Simulation summary

MgHg4S5 [P3m1] by HSE06 => calculated min. direct gap 0.720 eV
Mo1 Ta7 [P4/mmm], +1% biaxial strain in the (001) plane by PBEsol => mean atomic volume 17.5 A^3/atom
dibarium silicide [Pnma], CB electrons by r2SCAN + SOC (remark: The undoped crystal's own electrons and holes change the coefficient by 10 μV/K or more up to 10¹⁸ per cm³ at 300 K, up to 10¹⁹ at 600 K and up to 10²⁰ at 900 K, and the second set's often at heavier doping and lower temperature too. Those values hang on the gap, and on giving electrons and holes the same relaxation time. r2SCAN usually makes a gap too narrow. HSE06 gives these bands a gap of 0.32 eV) => thermopower S with 1e+19 carriers/cm³ at 900 K -76 μV K⁻¹, thermopower S with 1e+20 carriers/cm³ at 900 K -150 μV K⁻¹, thermopower S with 1e+21 carriers/cm³ at 900 K -83 μV K⁻¹
Ag9 B1 S6 [P1] by r2SCAN => average partial charge on silver by Bader partitioning 0.37 e, average partial charge on boron by Bader partitioning 1.60 e, average partial charge on sulfur by Bader partitioning -0.83 e
orthorhombic silicon diarsenide [Pbam] by r2SCAN => mean atomic volume 24.7 A^3/atom [expt.: SiAs2 (Pa-3): volume = 18.21 Å³/atom (diffraction)]
Mn3 Ni1 Pt12 [P4/mmm] by r2SCAN => net magnetic moment μ 0.96 μB/atom
Cr4 F2 O5 [P1] by r2SCAN+U+rVV10 => barrier height for layer gliding 1.86 meV Å⁻²
Hf5Te4 [I4/m] by PBEsol => temperature coefficient of resistance (TCR) at 300 K 0.35 % per K, electrical resistivity at 77 K 12 μΩ-cm, electrical resistivity ρ at 300 K of a 8 nm wire oriented along the most favourable of the three axes 70 μΩ-cm, 300 K current-weighted mean free path of conduction electrons 4.2 nm, τ_Drude (300 K) 10 fs, electronic heat conductivity λe at 300 K by the Wiedemann–Franz–Lorenz law 12 W m⁻¹ K⁻¹
ordered Mg0.2Cd0.8Te [R3m] by r2SCAN+rVV10 and r2SCAN => wavenumber of the most intense Raman band 57 cm-1, area % of the strongest Raman peak 25, absolute Raman scattering efficiency of the strongest line 87 ×10⁻⁹ per cm per sr, Raman efficiency summed over all modes 350 ×10⁻⁹ per cm per sr, average high-frequency dielectric constant ε∞ 6.89
Cu2CdSiTe4(110) deposited on trigonal SiO2(10-11), coincidence cell 2 by r2SCAN+rVV10 => minimum atom–atom distance between film and substrate 1.68 Å
B2 YbAg, (110) slab, terminated by YbAg over YbAg by r2SCAN => surface energy 0.82 J/m2
AlAs1−xPx (x = 0.0625)/InxAl1−xAs (x = 0.125), pseudomorphic on GaAs(001) by HSE06 + SOC => conduction band offset of the second layer with respect to the first layer 0.048 eV, valence band offset of the first layer with respect to the second layer -0.166 eV, calculated energy gap of the first layer 1.987 eV, calculated energy gap of the second layer 1.869 eV
Mn3Fe3PdNi [C2/m] by PBEsol => lattice constant a 5.835 Å, lattice constant b 8.062 Å, lattice parameter c 4.992 Å, theoretical density 8.666 g/cm³, average nearest-neighbour interatomic distance 2.488 Å
Ba1 Bi1 La1 O6 Sr1 [P-1], CB electrons by HSE06 + SOC => peak relaxation-time-normalized power factor at 300 K 7.0 ×10¹⁰ W/(m K² s), peak relaxation-time-normalized power factor at 600 K 22 ×10¹⁰ W/(m K² s), peak relaxation-time-normalized power factor at 900 K 38 ×10¹⁰ W/(m K² s)
B4 W3 [Immm] by r2SCAN+rVV10 => mean atomic volume 9.6 A^3/atom
Ag1 Cl6 Pb1 Pu1 [P4_2nm] by r2SCAN+U => ⟨V_Bader⟩(Ag) 20.2 Å³, ⟨V_Bader⟩(Pb) 24.6 Å³, ⟨V_Bader⟩(Pu) 20.9 Å³, ⟨V_Bader⟩(Cl) 33.7 Å³